With r²SCAN, we obtain for Ga10Si2O19 (Cmc21) an energy above the ground-state hull of 84 meV/atom, an E_coh per atom of 5.14 eV per atom and a density ρ of 4.80 g/cc.

Calculations on ordered NaInSb3.5As0.5 (No. 11) (temperature: 600, bands: hse06, carriers: electrons, doping: 19) with perturbation theory (r2SCAN) yield a high-frequency dielectric constant ε∞ used in the AMSET calculation of 12.7.

Calculations on Ni2B (I4/mcm) with r²SCAN yield an unscreened Drude ħω_p of 5.07 eV, a smallest principal value of unscreened ħω_p of 4.70 eV, a ħω of the lowest plasmon of 9.81 eV, an opaque-surface solar absorptance α_sol of 41 %, a VLT (10 nm film) of 20 % and a bandwidth of hyperbolic dispersion of 0.00 eV.

With r²SCAN, we obtain for intermetallic ZrVRu (No. 74) a bulk modulus B of 196 GPa.

Calculations on NaCeMoO4 (Imma) with r2SCAN+U shifted to the HSE06 gap yield a refractive index extrapolated to infinite wavelength of 2.15, a high-frequency dielectric constant of 4.63, a refractive index at a wavelength of 589 nm of 2.51, an optical anisotropy Δn in the long-wavelength limit of 0.141, a 589 nm birefringence of 0.296 and a direct absorption onset at α = 1 μm⁻¹ of 2.06 eV.

With r²SCAN, we obtain for B3N2As (No. 119) ([110] axis strained uniaxially by +1.5%) a lowest ω_opt(Γ) (< 0 if imaginary) of 273.1 cm^-1, an isotropic average of the lattice thermal conductivity tensor at 300 K of 78.70 W/(m·K), a κL perpendicular to c at 300 K of 92.72 W/(m·K) and a κl,avg (300 K, no isotope scattering) of 81.66 W/(m·K).

Calculations on MoRb2Br5Cl (No. 42) with r2SCAN+U+rVV10 yield a b-axis hole mass mh,b of 1.4 m₀, an effective hole mass parallel to a of 1.8 m₀ and a hole effective mass along the c axis of 5.7 m₀.

With r²SCAN, we obtain for intermetallic ScTiRh6 (No. 123) a density of electronic states at εF of 0.91 per eV per atom.

Calculations on the tin molybdenum oxide SnMoO4 (No. 31) with r2SCAN+U yield a ΔHf of -2.0 eV per atom.

With r²SCAN, we obtain for ordered Ba0.5Sr1.5CaMoO6 (No. 160) a me* (DOS) of 2.7 m₀, a conduction band effective density of states Nc at 300 K of 1.1e+20 per cm³, an energy difference between the first and second conduction bands of 0.38 eV, an effective hole mass of 2.5 m₀, a hole DOS effective mass of 5.4 m₀ and a VB effective density of states at 300 K of 3.1e+20 per cm³.

Calculations on VMn4Ru (C2) with r²SCAN yield an ωp of 1.80 eV, an RMS Fermi velocity of 1.33 ×10⁵ m/s, a product of resistivity and mean free path of 21.7 ×10⁻¹⁶ Ω m², an ωp,min of 1.63 eV, a largest principal plasma frequency of 2.03 eV and a ρλ product along the best axis of 18.6 ×10⁻¹⁶ Ω m².

With r²SCAN, we obtain for CoC2N4H2 (No. 58) a root-mean-square displacement of Co along one axis at 298 K of 0.106 angstrom, a root-mean-square displacement of C along one axis at 298 K of 0.109 angstrom, a root-mean-square displacement of N along one axis at 298 K of 0.122 angstrom and a root-mean-square displacement of H along one axis at 298 K of 0.173 angstrom.

Calculations on a film of crystalline Ir on a-HfSiO4, with 4.5 O/nm² at the interface with r2SCAN with HSE06 band edges (remark: a learned potential made the glass; doubtful) yield a hole barrier height of 2.927 eV.

Calculations on the silver silicide Ag3Si (No. 25) with GGA-PBEsol yield a lowest ω_opt(Γ) (< 0 if imaginary) of 52.22 cm^-1.

Calculations on the barium bismuth ruthenium oxide BaBiRuO6 (No. 149) with r²SCAN yield an average on-site harmonic force constant for barium of 74 N/m, an average on-site harmonic force constant for bismuth of 414 N/m, an average on-site harmonic force constant for ruthenium of 545 N/m and an average on-site harmonic force constant for oxygen of 180 N/m.

Calculations on intermetallic BaMg3Ir (No. 221) with r²SCAN yield a shortest Mg–Ir bond length of 2.57 angstrom and a shortest Ba–Mg bond length of 3.63 angstrom.

Calculations on the zirconium telluride Zr2Te5 (No. 194) with r2SCAN+rVV10 yield an average volume per atom of 33 Å³ per atom.

With HSE06+SOC, we obtain for CB electrons in wurtzite InSb a highest power factor normalised by the relaxation time at 300 K of 1.1 ×10¹⁰ W/(m K² s), a highest power factor normalised by the relaxation time at 600 K of 4.5 ×10¹⁰ W/(m K² s) and a highest power factor normalised by the relaxation time at 900 K of 11 ×10¹⁰ W/(m K² s).

Calculations on Na3Fe3P4O16 (No. 15) with HSE yield a theoretical smallest direct gap of 3.76 eV.

With r²SCAN, we obtain for wadeite-type TiK2Si3O9 an average volume per atom of 13 Å³ per atom. Experiment gives it a volume of 13.14 Å³/atom (diffraction).

With r²SCAN, we obtain for Ba6O3NF2 (C2/m) a number of electrons in occupied 2p states per F atom of 5.7 and a mean energy of the filled fluorine 2p states measured from the Fermi level of -7.63 eV.

With r2SCAN+rVV10, we obtain for the potassium silver zirconium sulfide K2Ag2ZrS4 (No. 21) an effective hole mass parallel to a of 0.62 m₀, a hole effective mass along the c axis of 0.68 m₀ and a b-axis hole mass mh,b of 8.9 m₀.

Calculations on KAuNpS3 (Cmcm) with r2SCAN+rVV10 yield a me* (DOS) of 7.2 m₀, a conduction band effective density of states Nc at 300 K of 4.8e+20 per cm³, an energy distance to the next-lowest conduction band with the same spin orientation of 0.00 eV, an effective hole mass of 3.5 m₀, a hole DOS effective mass of 5.3 m₀ and a VB effective density of states at 300 K of 3e+20 per cm³.

With HSE, we obtain for C17H38N4O3 (No. 1) a theoretical smallest direct gap of 5.78 eV and a theoretical E_gap with SO coupling of 5.72 eV.

With HSE, we obtain for Pb4Ga4GeS12 (P-421c) (on the r2SCAN structure) a theoretical band-gap energy of 3.1 eV. As measured, it has a band gap of 2.35 eV (optical spectrum).

With r²SCAN, we obtain for the barium vanadium sulfide BaVS3 (No. 9) (at a temperature of 300 K) a lattice contribution to the thermal conductivity parallel to a of 0.86 W/(m·K), a lattice thermal conductivity along [010] of 0.83 W/(m·K) and a lattice thermal conductivity along the c axis of 1.8 W/(m·K).

Calculations on MoCdTeO6 (No. 113) with r2SCAN+rVV10 yield an energy above the ground-state hull of 9 meV/atom, an E_coh per atom of 4.67 eV per atom, a density ρ of 5.76 g/cc and a formation energy per atom including spin-orbit coupling of -1.673 eV per atom. As measured, it has a density of 5.682 g/cm³ (tetragonal, X-ray density).

Calculations on Ag2S2O7 (No. 2) with r²SCAN yield an effective mass of holes at 4° to the c-axis of 2.5 m₀, a hole mass mh at 36° off the b-axis of 21 m₀ and a valence-band hole effective mass at an angle of 36° to the reciprocal axis a* of 32 m₀.

With HSE, we obtain for VCu3Te2Se2 (021) (No. 35) (terminated by V over Se, from the bulk band edges) an E_vac − E_VBM of 4.3 eV.

With r2SCAN+rVV10 shifted to the HSE06 gap, we obtain for C11H10MoNO4Pt (No. 2) a refractive index extrapolated to infinite wavelength of 2.15, a high-frequency dielectric constant of 4.63, a refractive index at a wavelength of 589 nm of 2.41, an optical anisotropy Δn in the long-wavelength limit of 0.285, a 589 nm birefringence of 0.664 and a direct absorption onset at α = 1 μm⁻¹ of 2.46 eV.

With r²SCAN, we obtain for WMoPt3 (C2/m) an EFG Vzz (W) of 9.73 ×10²¹ V/m², an EFG asymmetry parameter η at the W site of 0.83 and an EFG asymmetry parameter η at the Mo site of 0.22.

With Stillinger-Weber (force field), we obtain for ordered Cd0.75Zn0.25S0.75Te0.25 (No. 6) a lowest ω_opt(Γ) (< 0 if imaginary) of 79.28 cm^-1.